GGA-PBE run on rutile VO2 (space group P42/mnm) finished: elastic shear modulus = 117 GPa, Young's modulus = 298 GPa
r²SCAN run on elpasolite K2NaInF6 finished: formation energy from the elements = -3.0 eV atom⁻¹
r2SCAN+rVV10 run on potassium indium aluminum fluoride (K2In2Al3F13) (space group P2/m, monoclinic) finished: formation energy from the elements = -3.3 eV atom⁻¹
HSE run on strontium aluminum technetium oxide (SrAlTcO6) (space group P312, trigonal) finished: computed minimum direct band gap = 2.52 eV
r2SCAN+U run on strontium iron oxide (SrFeO4) (space group Pnma, orthorhombic) finished: density = 4.20 g/cm3, ΔE vs. competing phases = 199 meV/atom
r²SCAN run on SnIBr (space group Imma, orthorhombic) finished: ε∞ (r2SCAN) = 8.78
r²SCAN run on La-Pa-Al compound LaPaAl2 (space group Amm2, orthorhombic) (remark: the magnetic order is undecided) finished: maximum magnetic moment on an individual atom = 0.97 μB, net magnetization = 0.00 T, absolute DOS spin polarization at EF = 0.0 %, energy of the lowest non-ferromagnetic order relative to the ferromagnetic state = -2 meV per magnetic atom
DFT-LDA run on Zr3MoAl2N2 (space group P3m1) (remark: doubtful: it includes the strain energy of another functional's geometry) finished: formation energy from the elements = -1.2 eV atom⁻¹
GGA-PBEsol run on potassium copper sulfide (KCu5S4) (space group P-4m2, tetragonal) finished: cell volume per atom = 17 Å³ per atom
a learned potential, on a structure that the potential relaxed and DFT didn't run on Li6BN3 (space group P6_3/m, hexagonal) finished: MLIP-relaxed volume (no DFT relaxation) = 8.86 Å³ per atom, ΔEf with both energy and relaxation from an ML potential instead of DFT = -0.674 eV atom⁻¹, MLP-predicted formation energy with respect to competing phases for a structure relaxed by the MLP only, without DFT = 65 meV/atom
PBEsol+DMFT at 600 K run on calcium manganese iron oxide (CaMn4Fe3O12) (space group Im-3, cubic), double counting: following, kelvin: 600 finished: relative DMFT spectral weight of the magnetic ions at the poorer gap edge (taken as 0 for no gap or a gap set by a wide band) = 0.0 %
GGA-PBE run on LiRhF6 (space group R-3) finished: cell volume per atom = 14 Å³ per atom; vs measured: volume 12.33 Å³/atom (diffraction)